Computed values

With DFT (PBEsol), we obtain for neutral interstitial O (Oᵢ) in GePtTi (R3m, no. 160) ((111) biaxial strain ε = -0.5%, 24-atom cell, relative to the pure elements) an E_f of -0.37 eV.
With HSEsol, we obtain for AlK₂P₂Rb (Ibam, no. 72) a theoretical band gap of 1.34 eV.
With PW91, we obtain for BGaP₂ (P4̄m2, no. 115) a formation energy per atom of -0.20 eV/atom.
With HSE06 hybrid DFT, we obtain for BaCuLuSe₃ (Cmcm, no. 63) a theoretical band gap of 1.74 eV.
With r2SCAN meta-GGA, we obtain for BCoGdNi₃ (Cmmm, no. 65) a theoretical density of 9.10 g/cm^3, a ΔE vs. competing phases of 30 meV/atom, an E_coh of 5.17 eV/atom and a density of states at the Fermi level of 0.62 per eV per atom.
Calculations on wurtzite CdS (P6₃mc, no. 186) (pressurized to 3 GPa) with PBE+D3 yield an effective mass of electrons of 0.14 m_0. As measured, CdS (P63mc) at ambient pressure has an electron mass of 0.2 m_e (300 K).
With DFT (PBEsol), we obtain for zinc-blende CdTe (F-43m) (remark: without LO-TO splitting) a highest optical phonon frequency at Γ of 142 cm⁻¹. Measurements on it find a highest zone-centre phonon of 141 cm⁻¹ (Raman scattering).
With DFT (PBEsol), we obtain for face-centered cubic Ir a bulk elastic modulus of 388 GPa. Experiment gives it a bulk modulus of 355 GPa (fcc, 300 K).
Calculations on AlB₂GaN₄ (Amm2, no. 38) (+2% uniaxial strain parallel to [001]) with r2SCAN meta-GGA yield a harmonic mean of the directional hole effective masses of 0.618 m_0, a strain energy Es of 4.421 meV/atom and a uniaxial tensile stress (negative in compression) of 8.880 GPa.
Calculations on LaAl(BO3)2 (C2) (no spin) with r2SCAN+rVV10 yield a theoretical band gap of 5.26 eV.
With PET-OMAD-S (machine-learned potential), we obtain for galena (PbS) (biaxially strained by +1% in the (001) plane) an average volume per atom of 26.2 Å3/atom. In experiments on unstrained PbS (Fm-3m), the volume is 25.86 Å³/atom (120 K, diffraction).
With DFT (PBE), we obtain for rock-salt MgS (Fm-3m) an average volume per atom of 17.8 Å3/atom. In experiments on it, the volume is 17.61 Å³/atom (diffraction).
With DFT (PBEsol), we obtain for BrIn (Cmcm, no. 63) a min. optical phonon freq. at Γ (imag. as negative) of 23.59 cm⁻¹.
With GFN1-xTB (tight binding), we obtain for delta-NTi (+2.4% uniaxial strain parallel to [111]) an average volume per atom of 9.3 Å3/atom. When unstrained NTi (Fm-3m) is measured, the volume is 9.51 Å³/atom (diffraction).
Calculations on LaNO₂Tc (Pmc2₁, no. 26) with r2SCAN meta-GGA yield a theoretical density of 7.48 g/cm^3, an E_coh of 6.23 eV/atom and a density of states at the Fermi level of 0.293 per eV per atom.
Calculations on bcc K (pressurized to 6 GPa) with DFT (PBE) yield an average volume per atom of 41.0 Å3/atom. In the lab, K (Im-3m) at ambient pressure shows a volume of 71.77 Å³/atom (66 K, diffraction).